DFT results

Q: What does r²SCAN give for trigonal sodium cadmium gallium fluoride (NaCdGaF6) (P-31c, No. 163)?
A: The mean Na Bader volume is 7.7 Å^3, the mean Cd Bader volume is 14.7 Å^3, the mean Ga Bader volume is 6.5 Å^3 and the mean F Bader volume is 14.5 Å^3.

Task: estimate the optB88-vdW result for monoclinic sodium aluminum hexafluoride.
Answer: volume 12 Å³/atom
In the lab, it shows a volume of 11.74 Å³/atom (diffraction).

Task: estimate the r²SCAN result for orthorhombic CoRhSb<sub>2</sub> (Pmma).
Answer: max. atomic-sphere spin moment m<sub>s</sub> 0.96 μ_B and ΔE (lowest non-altermagnetic order minus lowest altermagnetic order) -14 meV per magnetic atom

Task: estimate the HSE06 result for orthorhombic CaGa<sub>4</sub>S<sub>7</sub> (Pmn2<sub>1</sub>).
Answer: theoretical direct band gap 3.79 eV and theoretical band gap including spin-orbit coupling 3.79 eV

Task: estimate the r²SCAN result for orthorhombic ZrTi<sub>2</sub>Bi (Cmcm).
Answer: density 7.86 g/cm3

Q: What does r2SCAN+rVV10 give for Cmcm NiB(111) on P-3m1 Pr2O2S(01-11) (remark: this method failed a lab check: work of separation)?
A: The work of separation per unit area is 1.62 J/m2.

Q: What does r2SCAN+rVV10 give for VSbSe (C2/m)?
A: The electric field gradient (EFG) V<sub>zz</sub> at vanadium nuclei is 2.37 ×10²¹ V/m², the asymmetry parameter η of the V EFG tensor is 0.83, the absolute value of the nuclear quadrupole coupling constant of vanadium is 2.98 MHz, the max. NQR freq. (V) is 0.593 MHz, the electric field gradient (EFG) V<sub>zz</sub> at antimony nuclei is -35.7 ×10²¹ V/m² and the asymmetry parameter η of the Sb EFG tensor is 0.12.

Task: estimate the r2SCAN+SOC result for electrons in LaSc(BO3)2 (R-3) (remark: The electrons are so heavy that they may hop rather than move in bands, which the calculation assumes).
Answer: largest ratio of power factor to scattering time at 300 K 8.4 ×10¹⁰ W/(m K² s), largest ratio of power factor to scattering time at 600 K 6.6 ×10¹⁰ W/(m K² s) and largest ratio of power factor to scattering time at 900 K 5.5 ×10¹⁰ W/(m K² s)

Task: estimate the r2SCAN+rVV10 result for the rhombohedral IrF<sub>3</sub>(10-14)/cubic AlAs(110) interface.
Answer: work of separation per unit area 2.61 J/m2, d<sub>min</sub> (film–substrate) 1.77 Å and potential step due to the interface dipole 2.50 eV

Task: estimate the r2SCAN+rVV10 result for cubic Sn<sub>3</sub>As<sub>4</sub> (P-43m).
Answer: magnetic moment 0.0 μ_B/atom

Task: estimate the r2SCAN+rVV10 result for the (10-14) rhombohedral silicon chloride trifluoride surface (R3m).
Answer: specific surface energy 0.1 J/m2

Task: estimate the r2SCAN+rVV10 result for orthorhombic Ba<sub>2</sub>GaSbS<sub>5</sub> (Pnma).
Answer: mean Ba Bader volume 26.8 Å^3, mean Ga Bader volume 11.8 Å^3, mean Sb Bader volume 22.7 Å^3 and mean S Bader volume 30.6 Å^3

Task: estimate the r²SCAN result for tetragonal CoAgZn<sub>6</sub> (P4/mmm).
Answer: CIE 1976 lightness 85, redness (a*) -1, CIELAB b* (+ yellow, − blue) 1 and C* 1

Task: estimate the r²SCAN result for La4FeSi (P-1).
Answer: volume 30 Å³/atom

Task: estimate the r2SCAN+rVV10 result for Cs2RbAlAs2 (Ibam).
Answer: electric field gradient (EFG) V<sub>zz</sub> at arsenic nuclei -9.77 ×10²¹ V/m², asymmetry parameter η of the As EFG tensor 0.12, absolute value of the nuclear quadrupole coupling constant of arsenic 73.5 MHz and max. NQR freq. (As) 36.8 MHz

Q: What does r²SCAN give for orthorhombic NiGeP (Pmn2<sub>1</sub>)?
A: The mean Bader effective charge Q<sub>B</sub> of Ni is -0.03 e, the mean Bader effective charge Q<sub>B</sub> of Ge is 0.30 e and the mean Bader effective charge Q<sub>B</sub> of P is -0.28 e.

Task: estimate the r²SCAN result for monoclinic Au<sub>6</sub>InGe<sub>2</sub> (C2/m).
Answer: DOS at the Fermi level (SOC included) 0.30 per eV per atom

Q: What does r²SCAN give for SrLa2Ga2 (P4/mbm)?
A: The electric field gradient (EFG) V<sub>zz</sub> at lanthanum nuclei is 15.1 ×10²¹ V/m², the asymmetry parameter η of the La EFG tensor is 0.06, the absolute value of the nuclear quadrupole coupling constant of lanthanum is 75.2 MHz and the max. NQR freq. (La) is 16.1 MHz.

Q: What does r2SCAN+SOC give for orthorhombic BaAu (Pnma)?
A: The D(E) averaged from about 0.4 eV below to about 0.4 eV above E<sub>F</sub> is 0.638 states/eV per atom.

Q: What does r²SCAN give for ScCo6Ga5 (Cmmm)?
A: The Sc 3d orbital occupancy per atom is 2.1, the Sc 3d-band center vs. E<sub>F</sub> (occupied states) is -2.44 eV, the Co 3d orbital occupancy per atom is 8.0, the Co 3d-band center vs. E<sub>F</sub> (occupied states) is -1.75 eV, the Ga 4s orbital occupancy per atom is 1.1 and the Ga 4s-band center vs. E<sub>F</sub> (occupied states) is -7.47 eV.

Q: What does r²SCAN give for monoclinic Ag<sub>2</sub>SbPS<sub>4</sub> (Cm)?
A: The elastic stiffness C46 is -1.6 GPa.

Task: estimate the PBEsol result for rhombohedral Sc<sub>6</sub>WO<sub>12</sub> (R-3) (+3.6% shear strain between [1-100] and [0001]) (remark: without LO-TO splitting).
Answer: ω<sub>max</sub>(Γ) 825 1/cm

Task: estimate the HSE06+SOC result for electrons in monoclinic ScSe<sub>2</sub> (C2/m).
Answer: largest ratio of power factor to scattering time at 300 K 11 ×10¹⁰ W/(m K² s), largest ratio of power factor to scattering time at 600 K 27 ×10¹⁰ W/(m K² s) and largest ratio of power factor to scattering time at 900 K 46 ×10¹⁰ W/(m K² s)

Q: What does r2SCAN+U+rVV10 give for the (100) orthorhombic RbMnZrF<sub>7</sub> surface (Cmcm)?
A: The specific surface energy is 0.6 J/m2.

Q: What does HSE06 give for hexagonal SrBe<sub>3</sub>O<sub>4</sub> (P-62c)?
A: The high-frequency relative permittivity is 2.90, the refractive index is 1.70, the double refraction is 0.014, the R (below E<sub>g</sub>) is 0.067 and the α<sub>e</sub> is 7.51 Å³ per formula unit.

Q: What does r²SCAN give for monoclinic Al<sub>3</sub>SbS<sub>4</sub>Se<sub>2</sub> (Cm)?
A: The lowest q = 0 optical phonon frequency ν<sub>opt</sub> (minus sign if imaginary) is 45.55 1/cm.

Q: What does r²SCAN give for monoclinic Pt<sub>4</sub>Ga<sub>3</sub>Ge (Pm)?
A: The theoretical E<sub>gap</sub> is 0.0 eV.

Task: estimate the r²SCAN result for Y8GeAs3Se4 (R-3m).
Answer: real part of the relative permittivity at 633 nm 5.4 and imaginary relative permittivity (2nk) at 633 nm 5.2

Q: What does r²SCAN give for rhombohedral K<sub>3</sub>PbRh<sub>3</sub>O<sub>8</sub> (R-3m)?
A: The CBM effective mass is 1.50 m₀.

Q: What does r2SCAN+rVV10 give for the 121Sb Mössbauer spectrum of tetragonal Ba<sub>2</sub>Sr<sub>2</sub>Sb<sub>2</sub>S (I4/mmm)?
A: The δ<sub>IS</sub> (Sb, rel. to InSb) is 1.18 mm/s, the Sb quadrupole interaction eQV_zz is 4.18 mm/s, the electric field gradient (EFG) V<sub>zz</sub> at antimony nuclei is -9.53 ×10²¹ V/m² and the asymmetry parameter η of the Sb EFG tensor is 0.00.

Task: estimate the r²SCAN result for tetragonal Sc<sub>2</sub>FeAl<sub>8</sub> (P4/mmm) (remark: metallic, and in good metals electrons carry most of the heat).
Answer: ratio of bulk to shear moduli (K/G) 1.24, longitudinal wave velocity 7.79 km s⁻¹, transverse sound velocity 4.86 km s⁻¹, average sound velocity 5.35 km s⁻¹, Debye temperature (Θ<sub>D</sub>) 625 K and lower limit of lattice thermal conductivity 1.5 W/mK

Task: estimate the BLYP result for monoclinic BaZrAsPO<sub>8</sub> (Cm) (-0.8% biaxial strain in the (001) plane).
Answer: theoretical E<sub>gap</sub> 4.1 eV